Computed values

MgBe₂N₂ in P-3m1, uniaxially strained by -1% along [0001] / GGA-PBEsol / lowest optical-branch frequency at the BZ center (negative for an imaginary mode) 332.7 1/cm / orientation-averaged phonon thermal conductivity at 300 K 44.14 W/(m K) / phonon thermal conductivity perpendicular to the c-axis at 300 K 50.09 W/(m K) / κ_ph ∥ c at 300 K 32.24 W/(m K) / κ_l,avg (300 K, no isotope scattering) 46.35 W/(m K)
RbMn₂AlO₆ in Cm / r2SCAN+rVV10 / calculated bandgap energy 2.81 eV
GdN in Fm-3m, (110) surface, 10.4 Å film / GGA-PBEsol / surface energy 1.96 J m⁻²
CsPt in Pm-3m / GGA-PBE / formation enthalpy 0.77 eV per atom
IrS2 in P42/mnm / GGA-PBEsol (remark: without LO-TO splitting) / highest-frequency Γ mode without LO–TO splitting 487 1/cm
delta-YH2 in Fm-3m / GGA-PBEsol / thermal pressure coefficient at 300 K (PBEsol) 1.68 MPa/K / absolute value of the mean linear thermal expansion coefficient at 300 K (PBEsol) 7.0 ×10⁻⁶ K⁻¹
UNiC2 in P4/nmm / r2SCAN meta-GGA / volume 11.2 Å3/atom
half-Heusler LiMgSb / r2SCAN meta-GGA / highest-to-lowest directional ratio of lattice thermal conductivity κ_l at 300 K obtained by solving the BTE with r2SCAN force constants 1.00 / κ_lat along the lowest-conductivity axis (T = 300 K, BTE, r²SCAN) 10.75 W/(m K) / mean relative spectral width of the phonon modes at 300 K from Boltzmann transport theory at the r²SCAN level 1.6 % / r2SCAN Boltzmann-transport lattice thermal conductivity κ_l along the best-conducting direction at 300 K 10.75 W/(m K) / Λ at κ_cum/κ_L = 0.5 (r2SCAN phonon BTE, 300 K) 118.6 nm / average LTC at 300 K excluding isotope scattering, from r2SCAN Boltzmann transport calculations 10.91 W/(m K)
Ge5SiN8 in I-4, +0.5% biaxial strain in the (001) plane / GGA-PBEsol / volume 11.2 Å3/atom
LaCuAs₂ in P4/nmm / PET-OMAD-S (machine-learned potential) / lowest optical-branch frequency at the BZ center (negative for an imaginary mode) -86.25 1/cm
ordered CdTe₀.₅S₀.₅ in Cm / Stillinger-Weber (force field) / volume 29.1 Å3/atom
CdXe2Br2 in P-3m1 / r2SCAN+rVV10 / magnetization M 0.00 μ_B/atom
LaIr₂Si₂ in P4/nmm / r2SCAN meta-GGA / volume 17.6 Å3/atom; vs experiment: LaIr2Si2 (I4/mmm): volume = 17.18 Å³/atom (diffraction)
NbRu₂Zn in Fm-3m / GGA-PBEsol / magnetization M 0.00 μ_B/atom
Na₃Cu₃As₂ in R-3m / GGA-PBE / formation enthalpy -0.30 eV per atom
K₂AgBi in Cmcm, element: Ag / r2SCAN+rVV10, harmonic / frequency of the lowest-lying optic mode at the Brillouin-zone centre (r²SCAN, imaginary taken as negative) 48 1/cm / r2SCAN maximum zone-center phonon frequency without the nonanalytic correction 171 1/cm / r2SCAN frequency of the softest cell-doubling mode (imaginary shown as negative) 18 1/cm / largest-magnitude imaginary frequency in the r2SCAN phonon spectrum (shown as negative, 0 if none) 0 1/cm / highest frequency in the r²SCAN phonon dispersion 175 1/cm / avg. phonon freq. (DFT, r2SCAN) 85 1/cm
KLi₂NbS₄ in I-42m / r2SCAN meta-GGA (remark: without LO-TO splitting) / highest-frequency Γ mode without LO–TO splitting 428 1/cm
VSiO₃ in R-3 / HSE06 hybrid DFT / calculated minimum direct band gap 4.77 eV
NaBa₂TcH₆ in Fm-3m / r2SCAN meta-GGA / highest Γ-point phonon frequency without LO–TO splitting 1591 1/cm / strongest IR peak wavenumber 1330 1/cm / ratio of strongest-line to total infrared intensity (I_max/I_tot) 76 % / integrated intensity of the strongest infrared band 5644 km/mol per formula unit / ΣI_IR/V (all modes) 54.79 km/mol per Å³
rock salt NaBr in Fm-3m, +2% (111) biaxial strain / r2SCAN meta-GGA / strain energy per atom 2.520 meV per atom / mean biaxial stress (tension positive) 0.769 GPa
BaSm₂PtO₅ in P4/mbm / r2SCAN meta-GGA / bulk modulus B_0 143 GPa
ZrNbB₄ in Immm / DFT-LDA / calculated bandgap energy 0.00 eV
anti-bixbyite Mg₃P₂ / r2SCAN meta-GGA / density ρ 2.07 g/cm³ / energy above the lowest-energy combination of other phases -212 meV per atom / atomisation energy per atom 3.20 eV per atom; vs experiment: density = 2.055 g/cm³
ZrTiTe₂Se₂, two-dimensional (2D) nanosheet / PET-OMAD-S (machine-learned potential) / mixing energy relative to isostructural ZrTiSe₄ and ZrTiTe₄ sheets 3.723 meV per atom